- V3Cr13 (Amm2): r2SCAN + SOC spin part of the magnetisation 0.06 T
- ZrCrCa2O6 (P21/c): r2SCAN + SOC spin part of the magnetisation 0.20 T
- RhNi7Co4 (P-1): r2SCAN + SOC spin part of the magnetisation 1.21 T
- Ni2Pd6Zn (Fmmm): r2SCAN + SOC spin part of the magnetisation 0.30 T
- Co3Cr (I4/mmm): r2SCAN + SOC spin part of the magnetisation 0.33 T
- IrNi2Sr (R-3m): r2SCAN + SOC spin part of the magnetisation 0.13 T
- Fe3Ti2 (I4/mmm): r2SCAN + SOC spin part of the magnetisation 0.67 T
- CoRh2Sb (I4/mmm): r2SCAN + SOC spin part of the magnetisation 0.44 T [measured: saturation moment per atom 0.65 μB (tetragonal D0_22 Heusler, single crystal, 2 K, magnetometry)]